r²SCAN run on BaCu2P2 [I4/mmm] finished: mean atomic volume = 19.3 Å³/atom
rigid-ion Morse (force field) run on alpha-Li2O, (111) biaxial strain, ε = +2.4% finished: mean atomic volume = 8.5 Å³/atom [experiment: unstrained Li2O (Fm-3m): volume 8.26 Å³/atom (diffraction)]
r²SCAN run on RaAcTl2 [Fm-3m] finished: mean atomic volume = 38.4 Å³/atom
r²SCAN run on cesium copper fluoride (CsCuF4) [P4/nmm, #129] finished: mean atomic volume = 15.6 Å³/atom
r²SCAN run on magnesium cobalt rhodium oxide (MgCoRhO4) [Imma, #74] finished: mean atomic volume = 10.3 Å³/atom
PBE run on Pb2BrF3 [P-3m1, #164] finished: mean atomic volume = 20.0 Å³/atom
PBE run on lithium manganese oxide (Li10Mn2O7) [C2, #5] finished: mean atomic volume = 9.3 Å³/atom
r²SCAN run on TiB [R-3m] finished: mean atomic volume = 11.1 Å³/atom [experiment: TiB (Pnma): volume 10.67 Å³/atom (diffraction)]
r²SCAN+rVV10 run on Cd2InTe2I3 [P3m1, #156] finished: mean atomic volume = 35.5 Å³/atom
PBEsol run on O3-NaRhO2 finished: mean atomic volume = 10.7 Å³/atom [experiment: volume 10.75 Å³/atom (diffraction)]
PBEsol run on niobium carbide (NbC) [Cmcm, #63] finished: mean atomic volume = 12.0 Å³/atom [experiment: NbC (Fm-3m): volume 11.16 Å³/atom (diffraction)]
optB86b-vdW run on Pb(AsF6)F3 [C2/c, #15] finished: mean atomic volume = 14.0 Å³/atom
r²SCAN+rVV10 run on BaPTe3 [P21/c] finished: mean atomic volume = 35.0 Å³/atom
SevenNet-0 (machine-learned potential) run on Na2Li intermetallic [I4/mcm, #140] finished: mean atomic volume = 32.7 Å³/atom
PBE run on CaBe2Ge2-type YIr2Si2 finished: mean atomic volume = 16.8 Å³/atom [experiment: volume 16.12 Å³/atom (293 K, diffraction)]
HSE06 run on palladium tin sulfide (PdSnS) [P2_13, #198] finished: mean atomic volume = 19.3 Å³/atom